Calculated properties

compound, space group, system, functional, remark, magnetic moment [μB/atom], observed
strontium copper fluoride (SrCu2F6), C2/m, -, r2SCAN, -, 0.0, -
intermetallic Ca2VIr3, P63/mmc, -, r2SCAN, -, 0.0, -
intermetallic Ba11Bi10, Immm, -, r²SCAN+rVV10, -, 0.0, -
MnNiPdPt, Pmmm, -, r2SCAN, -, 1.4, -
spinel CoCr2O4, Fd-3m, -, BEEF-vdW, -, 0.4, "net moment 0.0114 μB/atom (the net moment of a conical spiral, on a single crystal)"
strontium oxide (Sr5O4), R-3m, -, r2SCAN, -, 0.0, -
MgMnTe2, P-4m2, -, r²SCAN+rVV10, -, 0.0, -
scandium iron sulfide (Sc3FeS6), R-3, antiferromagnetic order between adjacent (0001) planes, r2SCAN, -, 0.0, -
InSnTe2, R-3m, -, r²SCAN+rVV10, -, 0.0, -
lanthanum europium silicide (LaEu3Si4), Pmm2, -, r2SCAN, -, 2.8, -
LiGe3SbTe5, Cm, -, r2SCAN, -, 0.0, -
CoTeO3, Pnma, -, r2SCAN, not the ground state, 0.6, -
intermetallic TiNbZn6, P4/mmm, -, r2SCAN, -, 0.0, -
LaBi3O4S2, Pm, -, r2SCAN, -, 0.0, -
CePuCl5, P21/m, -, r²SCAN+rVV10, -, 1.0, -
L12 Pt3Co, -, -1% (110) biaxial strain, mTASK, -, 0.8, unstrained Co0.25Pt0.75 (Pm-3m): saturation moment per atom 0.61 μB
EuMgGa3, I-4m2, -, r2SCAN, -, 1.4, -
strontium ruthenium oxide (SrRu3O9), P21/m, -, r2SCAN, -, 0.0, -
melilite-type CoSr2Ge2O7, -, -, r²SCAN+U, -, 0.0, "saturation moment per atom 0.275 μB (in a saturating field, along c, 1.4 K, pulsed-field magnetization)"
Ga2NiTeO6, C2/c, -, r²SCAN+U, -, 0.0, -
intermetallic V2W2Ru, I4/mmm, -, r2SCAN, -, 0.0, -
calcium osmium oxide (CaOsO4), Cmcm, -, r2SCAN, -, 0.0, -
Mg2(CH2O2N)(BO3), C2, -, r²SCAN+rVV10, -, 0.0, -
intermetallic MnIr2Al3, P4/mmm, -, mBEEF, -, 0.5, -